Simulation summary

[rev-vdW-DF2] rhombohedral NaHS in R3m: D_calc = 1.84 g cm⁻³, signed distance to the hull of all other phases (positive above) = -79 meV per atom [experimental value: NaHS (rhombohedral, R-3m): density 1.79 g/cm³]
[r²SCAN] RbLiWO4 in I-4: electron self-trapping energy = 0.96 eV, self-trapped electron level depth = 2.45 eV, energy level below the CBM of an electron self-trapped on W = 2.45 eV
[HSE] RaNbO3F in Cmc21: theoretical VBM–CBM gap = 5.36 eV
[HSE06@PBE] wurtzite AlSb, (101̄0) in-plane biaxial strain of +2%, no out-of-plane cell relaxation: theoretical E_g^dir = 1.404 eV [experimental value: unstrained AlSb (F-43m): smallest direct gap 2.3 eV]
[HSE] hexagonal SrHg₂F₆ in P6̄2m: theoretical minimum direct band gap = 3.71 eV
[HSE] KO₃Cl phase II in R3m: theoretical E_g^dir = 6.689 eV [experimental value: KO3Cl (P21/m): band gap 8.0 eV (reflection and photoemission yield spectra)]
[r²SCAN+D3(BJ)] rhombohedral Bi2Se3 in R-3m, sheet, 3 layers: cleavage energy E_cl = 0.32 J/m²
[r²SCAN] BaGeO3 in P212121: average volume per atom = 17.1 Å³ per atom
[r²SCAN] cubic Y₃Al in Pm3̄m: theoretical VBM–CBM gap = 0.00 eV
[GGA-PBE] SrOsSi in P4/nmm: enthalpy of formation = -0.39 eV/atom
[r²SCAN+rVV10] trigonal CsZn₂AsH₂ in P3̄m1: net spin moment = 0.00 μ_B/atom
[r²SCAN] rhombohedral NbVO₂ in R3̄m: compression modulus = 224 GPa
[r²SCAN] tetragonal HfSiTe in P4/nmm: spectral width of the hyperbolic region = 0.69 eV, chroma = 6, color coordinate L* = 65, a* (redness/greenness) = 3, b* = -5, smallest principal value of ħω_p = 0.96 eV
[HSE] Mn2TlAsTe in I4mm: theoretical minimum direct band gap = 1.61 eV
[r²SCAN] NiMnSe2 in P-3m1: largest atom-resolved magnetic moment = 4.23 Bohr magnetons, J_s = 0.49 T, energy of the lowest non-ferromagnetic order relative to the ferromagnetic state = 109 meV per magnetic atom
[GGA-PBEsol] cubic SrTl₃ in Fm3̄m: enthalpy of formation = -0.28 eV/atom
[GGA-PBEsol] tetragonal LaRu₂Si₂ in I4/mmm: electronic DOS in a window of about ±0.2 eV centered on the Fermi energy = 0.440 states/eV per atom, polycrystalline shear modulus in the Voigt-Reuss-Hill approximation = 77.92 GPa, VRH Young's modulus = 196.6 GPa, C11 = 254.4 GPa, C12 = 130.1 GPa, C13 = 79.79 GPa
[GGA-PBEsol] Cs4I3Cl in Im-3m (remark: doubtful: the cell and its end members may not have kept one structure): mixing enthalpy with respect to Pm3̄m CsCl and Pm3̄m CsI = 28.94 meV per atom
[PET-OMat-S (machine-learned potential)] cubic VMoSi in F4̄3m: lowest zone-center optical phonon frequency (negative if imaginary) = 160.7 cm^-1
[r²SCAN] cubic LiZnP in F4̄3m: hole effective mass in the heaviest direction = 0.38 m_0, VB1–VB2 splitting at the VBM = 0.00 eV, minimum energy separation to the next conduction band for states near the CBM = 1.12 eV, smallest energy separation to the next band among states near the valence band maximum = 0.00 eV, heavier-carrier mean m* = 0.38 m_0
[GGA-PBEsol] NbGa3 in I4/mmm: ρ_ab (phonon-limited, 300 K) = 24.38 μΩ·cm, phonon-induced electrical resistivity in the c direction at 300 K = 22.99 μΩ·cm, λ_e-ph = 0.120, electron mean free path λ (300 K) = 25.37 nm
[linear response in PBEsol] L12 Cu3Au in Pm-3m: electron-phonon mass enhancement parameter λ = 0.14 [experimental value: electron–phonon coupling constant 0.13 (ordered, 4.2 K, ordered (annealed) alloy, point-contact lambda derived from spectra, point-contact spectroscopy)]
[r²SCAN] trigonal Sb₂SeS₂ in P3m1: net spin moment = 0.00 μ_B/atom
[GGA-PBEsol] MoS₂, ultrathin sheet, in the unit cell of MoSe₂: ionisation energy = 5.76 eV
[r²SCAN+rVV10] trigonal Ga₂Sb₂Te₅ in P3m1: lowest zone-center optical phonon frequency = 16 cm^-1, highest Γ-point phonon frequency including LO–TO splitting = 277 cm^-1
[r²SCAN] tetragonal Nb₃ReCo₂ in P4/mmm: net spin moment = 0.62 μ_B/atom
[r²SCAN] orthorhombic MoI₂F₆ in Fmmm: smallest principal value of ħω_p = 0.14 eV, total solar absorptance of a smooth, flat surface = 53 %, plasmonic quality factor −ε_1/ε_2 at 633 nm = 2.01, R at 633 nm = 36 %, polarization-dependent reflectance difference (633 nm) = 94 points
[LDA] hexagonal Cd₂BiBr in P6̄m2, in the unit cell of Mn₂BiBr: theoretical VBM–CBM gap = 0.00 eV
[EAM (force field)] orthorhombic Fe₃PtPd₄Ni₄ in Pmm2: compression modulus = 170 GPa
[PBEsol with the coupling to phonons] SrAuSb in P-6m2: electronic heat capacity coefficient γ_el = 2.71 mJ/(mol K²)
[r²SCAN+rVV10] trigonal Tl₂HgSb₂Te₅ in P3m1: D_calc = 7.34 g cm⁻³, signed distance to the hull of all other phases (positive above) = 19 meV per atom, cohesive energy E_c = 2.56 eV/atom
[PET-OMat-S+D3(BJ) (machine-learned potential)] monoclinic HfSnS₂Se₂ in Pm, ultrathin sheet, 1-layer-thick film: cleavage energy E_cl = 0.34 J/m²